Computed values

B2 cesium iodide (CsI), at 1 GPa / PBEsol / αV/3 (300 K) 34.56 ppm/°C / Grüneisen parameter at room temperature 1.932 / constant-pressure heat capacity at room temperature 52.52 J/(mol K) / entropy at 298.15 K 116.32 J/(mol K) [observed: CsI (B2, Pm-3m) at ambient pressure: standard entropy 123.1 J/(mol K) (298.15 K); CsI (CsCl structure, Pm-3m) at ambient pressure: Grüneisen parameter 2 (298 K, thermal expansion data); CsI (CsCl type, Pm-3m) at ambient pressure: linear thermal expansion coefficient 48.6 10⁻⁶/K; CsI (Pm-3m) at ambient pressure: heat capacity 51.9 J/(mol K) (298 K)]
AgMg4Pt3Sb4 (P-43m) / PET-OMAD-S (machine-learned potential) / αV/3 (300 K) 12.53 ppm/°C / Grüneisen parameter at room temperature 1.684 / constant-pressure heat capacity at room temperature 290.6 J/(mol K) / entropy at 298.15 K 446.8 J/(mol K)
palladium (Pd) (Fm-3m) / PBEsol / αV/3 (300 K) 10.37 ppm/°C / Grüneisen parameter at room temperature 2.237 / constant-pressure heat capacity at room temperature 25.60 J/(mol K) / entropy at 298.15 K 35.90 J/(mol K) [observed: linear thermal expansion coefficient 11.8 10⁻⁶/K (296 K, annealed), Grüneisen parameter 2.23 (fcc, 298 K, from expansion, compressibility and heat capacity), heat capacity 26 J/(mol K) (298.15 K, evaluated compilation), standard entropy 9.06 cal/(mol K) (fcc)]
ordered Na2Se0.5S0.5 (P4/mmm) / PBEsol / αV/3 (300 K) 25.51 ppm/°C / Grüneisen parameter at room temperature 1.318 / constant-pressure heat capacity at room temperature 73.32 J/(mol K) / entropy at 298.15 K 102.99 J/(mol K)
CuAgHgSiTe4 (I-4) / r2SCAN / αV/3 (300 K) 9.487 ppm/°C / Grüneisen parameter at room temperature 1.037 / constant-pressure heat capacity at room temperature 192.80 J/(mol K) / entropy at 298.15 K 354.56 J/(mol K)
rock salt rubidium chloride (RbCl) (Fm-3m) / r2SCAN / αV/3 (300 K) 33.55 ppm/°C / Grüneisen parameter at room temperature 1.511 / constant-pressure heat capacity at room temperature 51.18 J/(mol K) / entropy at 298.15 K 94.10 J/(mol K) [observed: linear thermal expansion coefficient 35.3 10⁻⁶/K (NaCl structure, 283 K, dilatometer), Grüneisen parameter 0 (NaCl structure, low-temperature limit (T to 0 K)), heat capacity 50.6 J/(mol K) (283 K), standard entropy 96 J/(mol K) (cubic, 298 K)]
BaMg (Pm-3m) / PBEsol / αV/3 (300 K) 17.39 ppm/°C / Grüneisen parameter at room temperature 0.884 / constant-pressure heat capacity at room temperature 50.86 J/(mol K) / entropy at 298.15 K 97.70 J/(mol K)
tetragonal SnTiO3 (P4mm) / PBEsol / αV/3 (300 K) 8.760 ppm/°C / Grüneisen parameter at room temperature 0.564 / constant-pressure heat capacity at room temperature 101.35 J/(mol K) / entropy at 298.15 K 120.65 J/(mol K)
L12 LaPb3 (Pm-3m) / r2SCAN / αV/3 (300 K) 19.24 ppm/°C / Grüneisen parameter at room temperature 2.198 / constant-pressure heat capacity at room temperature 104.32 J/(mol K) / entropy at 298.15 K 222.12 J/(mol K) [observed: linear thermal expansion coefficient 17.7 10⁻⁶/K (298 K, thermal expansion measured between 77 and 900 K)]
fluorite-type PtAl2 (Fm-3m) / PET-OMAD-S (machine-learned potential) / αV/3 (300 K) 7.994 ppm/°C / Grüneisen parameter at room temperature 1.449 / constant-pressure heat capacity at room temperature 68.64 J/(mol K) / entropy at 298.15 K 86.52 J/(mol K)
Al2Cu3O6Sc (C2/m) / PET-OMAD-S (machine-learned potential) / αV/3 (300 K) 6.008 ppm/°C / Grüneisen parameter at room temperature 0.991 / constant-pressure heat capacity at room temperature 223.3 J/(mol K) / entropy at 298.15 K 221.8 J/(mol K)
zinc blende magnesium selenide (MgSe), at 1.5 GPa / PBEsol / αV/3 (300 K) 2.640 ppm/°C / Grüneisen parameter at room temperature 0.288 / constant-pressure heat capacity at room temperature 45.70 J/(mol K) / entropy at 298.15 K 65.86 J/(mol K) [observed: MgSe (phase not stated) at ambient pressure: standard entropy 62.8 J/(mol K) (298 K); MgSe (rock salt, Fm-3m) at ambient pressure: heat capacity 47.98 J/(mol K) (298 K)]
thortveitite-type indium disilicate (In2Si2O7) / r2SCAN / αV/3 (300 K) 2.262 ppm/°C / Grüneisen parameter at room temperature 0.490 / constant-pressure heat capacity at room temperature 186.0 J/(mol K) / entropy at 298.15 K 181.8 J/(mol K)
indium nitride (InN) (F-43m) / r2SCAN / αV/3 (300 K) 3.767 ppm/°C / Grüneisen parameter at room temperature 0.764 / constant-pressure heat capacity at room temperature 39.02 J/(mol K) / entropy at 298.15 K 44.96 J/(mol K) [observed: InN (P63mc): heat capacity 41.7 J/(mol K) (298 K), standard entropy 44 J/(mol K) (298 K); InN (wurtzite, P63mc): linear thermal expansion coefficient 3.8 10⁻⁶/K (298 K)]